Compound & Space group & System & Method & Remark & Result & measured \\
\hline
orthorhombic F8 Na2 V1 Y1 & Cmmm, #65 & - & r²SCAN+U & - & distance between the nearest vanadium and fluorine atoms 1.89 angstrom; distance between the nearest yttrium and fluorine atoms 2.12 angstrom; distance between the nearest sodium and fluorine atoms 2.25 angstrom & - \\
tetragonal Co1 Cu3 Ti4 & I4mm, #107 & biaxial ε$_∥$ = -0.8%, (001) plane & hybrid DFT (HSE06) & - & calculated band gap 0.00 eV & - \\
orthorhombic Al5 In1 Mn3 & Amm2, #38 & - & DFT (r2SCAN) & - & formation enthalpy -0.20 eV atom⁻¹ & - \\
rhombohedral Ag1 Sc1 Se2 & R3m, #160 & uniaxially strained by +3% along [0001] & DFT (PBEsol) & - & lowest optical-branch frequency at the BZ center (negative for an imaginary mode) 53.84 1/cm & - \\
trigonal Ga3 In1 N4 & P3m1, #156 & - & DFT (r2SCAN) & - & clamped-ion dielectric permittivity ε(∞) 6.13; ionic contribution to the dielectric constant 4.80; refr. index 2.48; optical anisotropy Δn 0.055; reflectivity below the band gap 0.180; optical polarizability 14.9 Å³ per formula unit & - \\
orthorhombic Co1 Rh5 & Pmmm, #47 & - & DFT (r2SCAN) & - & average partial charge on cobalt by Bader partitioning 0.41 e; average partial charge on rhodium by Bader partitioning -0.08 e & - \\
tetragonal Co4 Eu1 Li1 P4 & P4/mmm, #123 & - & DFT (r2SCAN) & - & imaginary part of the interband dielectric function at 3 eV 8.8; imaginary part of the interband dielectric function at 5 eV 8.2 & - \\
Cs2ZnO2 & P21/c & - & DFT (r2SCAN) & - & bulk/shear modulus ratio 3.23; longitudinal wave speed c$_L$ 2.92 km s⁻¹; shear sound velocity 1.37 km s⁻¹; mean acoustic wave velocity 1.54 km s⁻¹; Debye temperature T$_D$ 159 K; minimum phonon thermal conductivity 0.38 W/mK & - \\
orthorhombic Ba1 Cu1 La1 O3 & Cmcm, #63 & (130) surface, O-terminated, with CuO$_2$ beneath & DFT (r2SCAN) & - & surface energy 0.51 J/m2 & - \\
YBi(BO3)2 & R-3 & electrons & HSE06 with spin–orbit coupling & - & absolute Seebeck coefficient S(T = 600 K) at doping level N = 1e+18 cm⁻³ -748 uV/K; absolute Seebeck coefficient S(T = 600 K) at doping level N = 1e+19 cm⁻³ -549 uV/K; absolute Seebeck coefficient S(T = 600 K) at doping level N = 1e+20 cm⁻³ -352 uV/K; absolute Seebeck coefficient S(T = 600 K) at doping level N = 1e+21 cm⁻³ -162 uV/K & - \\
trigonal Hf6 N1 & P$\bar{3}$1m, #162 & - & DFT (r2SCAN) & - & imaginary part of the interband dielectric function at 3 eV 15; imaginary part of the interband dielectric function at 5 eV 6.3 & - \\
tetragonal As2 Au1 In3 S2 & P$\bar{4}$m2, #115 & - & DFT (PBEsol) & - & volume 25.8 Å^3/atom & - \\
orthorhombic O5 Pd1 S2 & Cmcm, #63 & - & hybrid DFT (HSE06) & - & calculated E$_g$^dir 2.51 eV; calculated band gap with SOC 2.49 eV & - \\
monoclinic Bi3 Cu2 O14 Sb3 & C2/m, #12 & - & r²SCAN+U & - & distance between the nearest copper and oxygen atoms 1.88 angstrom; distance between the nearest antimony and oxygen atoms 1.94 angstrom; distance between the nearest bismuth and oxygen atoms 2.38 angstrom & - \\
apatite-type Sr$_5$(AsO$_4$)$_3$F & - & - & DFT (r2SCAN) & - & As 4s orbital occupancy per atom 0.5; band center ε_4s − E$_{VBM}$ of occupied As states -7.33 eV; As 4p orbital occupancy per atom 1.2; band center ε_4p − E$_{VBM}$ of occupied As states -3.91 eV; O 2p orbital occupancy per atom 5.1; band center ε_2p − E$_{VBM}$ of occupied O states -1.61 eV & - \\
theta-TaN & P$\bar{6}$m2, #187 & - & DFT (PBEsol) & - & volume 10.6 Å^3/atom & volume = 10.78 Å³/atom (diffraction) \\
AgNbO3 & Pm-3m & electrons & r²SCAN with spin–orbit coupling & - & absolute Seebeck coefficient S(T = 900 K) at doping level N = 1e+18 cm⁻³ -724 uV/K; absolute Seebeck coefficient S(T = 900 K) at doping level N = 1e+19 cm⁻³ -526 uV/K; absolute Seebeck coefficient S(T = 900 K) at doping level N = 1e+20 cm⁻³ -329 uV/K; absolute Seebeck coefficient S(T = 900 K) at doping level N = 1e+21 cm⁻³ -143 uV/K & - \\
trigonal Ca1 O9 Ra3 Ta2 & P$\bar{3}$m1, #164 & - & DFT (r2SCAN) & - & electron density-of-states effective mass 0.99 m_0; N$_c$ at 300 K 2.5e+19 cm⁻³; E$_{CB2}$ − E$_{CB1}$ 0.11 eV; hole effective mass 2.8 m_0; valence-band density-of-states effective mass 11 m_0; effective DOS N$_v$ (T = 300 K) 8.8e+20 cm⁻³ & - \\
NiVF6 & P-1 & - & r²SCAN+U & - & single-axis rms displacement u$_{rms}$ (Ni, 0 K) 0.041 angstrom; single-axis rms displacement u$_{rms}$ (V, 0 K) 0.038 angstrom; single-axis rms displacement u$_{rms}$ (F, 0 K) 0.063 angstrom & - \\
CaScMgIn & F-43m & - & DFT (r2SCAN) & - & formation enthalpy -0.31 eV atom⁻¹ & - \\
triclinic Cl7 Fe1 Te1 & P1, #1 & - & r²SCAN+U+rVV10 & - & distance between the nearest iron and chlorine atoms 2.15 angstrom; distance between the nearest tellurium and chlorine atoms 2.32 angstrom & - \\
tetragonal As2 U1 & P4/nmm, #129 & - & BLYP & in its own antiferromagnetic order & net magnetization 0.00 μB per atom & - \\
rhombohedral Ba4 Cu1 Si19 Zn3 & R3c, #161 & (12$\bar{3}$2) surface & DFT (r2SCAN) & - & surface energy 0.92 J/m2 & - \\
cubic Ba2 Ca1 O6 Pd1 & Fm$\bar{3}$m, #225 & - & DFT (r2SCAN) & - & partial DOS of Ba 5d states at E$_F$ per eV and Ba atom 0.12; partial DOS of Ca 3d states at E$_F$ per eV and Ca atom 0.051; partial DOS of Pd 4d states at E$_F$ per eV and Pd atom 1.24; partial DOS of O 2p states at E$_F$ per eV and O atom 0.95 & - \\
B-ended ScB$_2$ (0001) (aluminium diboride type)/Al (001) interface & - & - & r²SCAN+rVV10 & - & ideal work of separation 4.11 J/m2; work of adhesion W$_{ad}$ (at most 2γ_metal) 2.39 J/m2; contact angle θ 0 °; metal–substrate distance 1.71 angstrom & - \\
TlBC4N4 & I41/a & - & hybrid DFT (HSE06) & - & calculated band gap 6.20 eV & - \\
tetragonal Pd1 Ru2 Zn9 & P4/mmm, #123 & - & DFT (r2SCAN) & - & real part of the dielectric function at 633 nm -2.8; imaginary dielectric function ε$_2$(633 nm) 14 & - \\
Pb2SeTe & P3m1 & - & r²SCAN+rVV10 & - & volume 39.4 Å^3/atom & - \\
B2 LaMg & Pm$\bar{3}$m, #221 & - & DFT (r2SCAN) & - & abs. cross section per particle volume (small sphere in water, 400–700 nm) 20 μm²/μm³; abs. cross section per particle volume (small sphere in water, 700–1350 nm) 4.5 μm²/μm³ & - \\
monoclinic Al8 V1 W2 & C2/m, #12 & - & DFT (r2SCAN) & - & stiffness coefficient c$_{46}$ -17.3 GPa & - \\
tetragonal Ag1 Al3 Sc4 & I4/mmm, #139 & - & DFT (r2SCAN) & - & net magnetization 0.00 μB per atom & - \\
elpasolite Cs$_2$NaTbCl$_6$ & - & hole transport & r²SCAN with spin–orbit coupling & - & absolute Seebeck coefficient S(T = 900 K) at doping level N = 1e+18 cm⁻³ 832 uV/K; absolute Seebeck coefficient S(T = 900 K) at doping level N = 1e+19 cm⁻³ 634 uV/K; absolute Seebeck coefficient S(T = 900 K) at doping level N = 1e+20 cm⁻³ 436 uV/K; absolute Seebeck coefficient S(T = 900 K) at doping level N = 1e+21 cm⁻³ 238 uV/K & - \\